{"compound": "Al6Y", "space_group": "P4/nbm", "method": "DFT-r2SCAN", "shear modulus of elasticity [GPa]": 33.6, "Young's modulus of elasticity [GPa]": 87.8, "Poisson ratio": 0.31, "theoretical density [g/cc]": 3.08, "bulk modulus B [GPa]": 73.6, "A_U": 4.6}
{"compound": "Ta2Fe3Pt4", "space_group": "C2/m", "method": "DFT-r2SCAN", "shear modulus of elasticity [GPa]": 84.0, "Young's modulus of elasticity [GPa]": 225, "Poisson ratio": 0.34, "theoretical density [g/cc]": 16.4, "bulk modulus B [GPa]": 228, "A_U": 1.5}
{"compound": "Mg2Pt9Ag", "space_group": "P4/mmm", "method": "DFT-r2SCAN", "shear modulus of elasticity [GPa]": 72.9, "Young's modulus of elasticity [GPa]": 196, "Poisson ratio": 0.34, "theoretical density [g/cc]": 17.3, "bulk modulus B [GPa]": 210, "A_U": 0.44}
{"compound": "Rh2LaAs", "space_group": "Cmcm", "method": "r²SCAN+rVV10", "shear modulus of elasticity [GPa]": 53, "Young's modulus of elasticity [GPa]": 143}
{"compound": "K2LiAlBi2", "space_group": "Ibam", "method": "r²SCAN+rVV10", "shear modulus of elasticity [GPa]": 13.4, "Young's modulus of elasticity [GPa]": 33.5, "Poisson ratio": 0.25, "theoretical density [g/cc]": 4.70, "bulk modulus B [GPa]": 22.0, "A_U": 0.48}
{"compound": "AgCaSb", "space_group": "P63mc", "method": "r²SCAN+rVV10", "shear modulus of elasticity [GPa]": 33.6, "Young's modulus of elasticity [GPa]": 84.6, "Poisson ratio": 0.26, "theoretical density [g/cc]": 6.08, "bulk modulus B [GPa]": 56.1, "A_U": 0.21}
{"compound": "half-Heusler AgMgSb", "method": "DFT-r2SCAN", "shear modulus of elasticity [GPa]": 19, "Young's modulus of elasticity [GPa]": 51, "experiment": "AgMgSb (I-4c2): Young's modulus 55 GPa (polycrystal, nanostructure, indentation)"}
{"compound": "Sn2TeI2", "space_group": "R-3m", "method": "r²SCAN+rVV10", "shear modulus of elasticity [GPa]": 11, "Young's modulus of elasticity [GPa]": 29}